DFT results

Within r²SCAN0, Fr2KYCl6 (C2/m) is found to have an atomic volume of 35.2 Å³/atom.
Within r²SCAN+U, manganese technetium oxide (MnTcO3) (R3c) is found to have an atomic volume of 11.1 Å³/atom.
AlSb (F-43m) (+1.5% uniaxial strain along [110]) was studied in GGA-PBEsol, where its atomic volume equals 29.4 Å³/atom. Measurements on unstrained AlSb (F-43m) find a volume of 28.86 Å³/atom (diffraction).
titanium manganese nickel antimonide (TiMnNiSb) (P4/nmm) was studied in r²SCAN+rVV10, where its atomic volume equals 14.9 Å³/atom.
Within r²SCAN+rVV10, scandium tin boride (Sc3SnB) (Pm-3m) is found to have an atomic volume of 19.9 Å³/atom. In the lab, it shows a volume of 19.10 Å³/atom (diffraction).
Within r²SCAN+rVV10, Sr2GeS4 (P21) is found to have an atomic volume of 25.0 Å³/atom.
sodium strontium bismuth fluoride (NaSrBiF6) (Imm2) was studied in r²SCAN, where its atomic volume equals 15.1 Å³/atom.
molybdenum technetium silicide (MoTc2Si) (Fm-3m) was studied in GGA-PBE, where its atomic volume equals 14.1 Å³/atom.
Within r²SCAN, hexagonal tungsten carbide (P-6m2) (biaxial ε_∥ = +1.5%, (10-10) plane) is found to have an atomic volume of 10.6 Å³/atom. Measurements on unstrained WC (P-6m2) find a volume of 10.38 Å³/atom (300 K, diffraction).
Within r²SCAN+rVV10, potassium lithium cobalt fluoride (K2LiCoF6) (Fm-3m) is found to have an atomic volume of 11.8 Å³/atom.
rock-salt boron nitride was studied in GGA-PBE, where its atomic volume equals 5.4 Å³/atom. In the lab, BN (F-43m) shows a volume of 5.91 Å³/atom (diffraction).
Within optB86b-vdW, ruthenium aluminum silicide (Ru2AlSi) (P4/mmm) (1/1 SL) is found to have an atomic volume of 12.9 Å³/atom.
Within PET-MAD-S 1.6 (machine-learned potential), rutile-type silica (+1% uniaxial deformation along [110]) is found to have an atomic volume of 7.9 Å³/atom. In experiments on unstrained SiO2 (P42/mnm), the volume is 7.77 Å³/atom (diffraction).
Within r²SCAN, tr3-calcium disilicide (+1.2% uniaxial deformation along [11-20]) is found to have an atomic volume of 22.6 Å³/atom. When unstrained CaSi2 (P-3m1) is measured, the volume is 22.25 Å³/atom (diffraction).
hexagonal rhenium diboride (+0.5% uniaxial deformation along [0001]) was studied in r²SCAN, where its atomic volume equals 9.1 Å³/atom. As measured, unstrained ReB2 (P63/mmc) has a volume of 9.08 Å³/atom (diffraction).
Within revTPSS, Ru (ruthenium) is found to have an atomic volume of 13.3 Å³/atom. Experiment gives it a volume of 13.55 Å³/atom (diffraction).
Ti2Si2SbTe (P4mm) was studied in r²SCAN, where its atomic volume equals 18.1 Å³/atom.
Within r²SCAN+rVV10, thallium barium sulfide (Tl4BaS3) (R-3m) is found to have an atomic volume of 30.5 Å³/atom.
Sr2YTaO6 (strontium yttrium tantalate) (R-3) was studied in HSE, where its atomic volume equals 14.1 Å³/atom. In the lab, Sr2YTaO6 (P21/c) shows a volume of 14.04 Å³/atom (293 K, diffraction).
RbO3I (R3m) was studied in SevenNet-l3i5+D3(BJ) (machine-learned potential), where its atomic volume equals 18.8 Å³/atom. As measured, RbO3I (Pm-3m) has a volume of 18.47 Å³/atom (diffraction).
Within GGA-PBE, beryllium aluminum chromium oxide (Be2AlCrO5) (Cc) is found to have an atomic volume of 8.6 Å³/atom.
Sn2CSi (R3m) was studied in PET-OMAD-S (machine-learned potential), where its atomic volume equals 20.8 Å³/atom.
Within r²SCAN, LuTaO4 (lutetium tantalate) (P4/nbm) is found to have an atomic volume of 11.7 Å³/atom. As measured, LuTaO4 (P2/c) has a volume of 11.92 Å³/atom (diffraction).
Within GGA-PBEsol, LaScO3 (lanthanum scandate) (P-6m2) (under an applied pressure of 6 GPa) is found to have an atomic volume of 17.4 Å³/atom. Measurements on LaScO3 (Pnma) at ambient pressure find a volume of 13.31 Å³/atom (diffraction).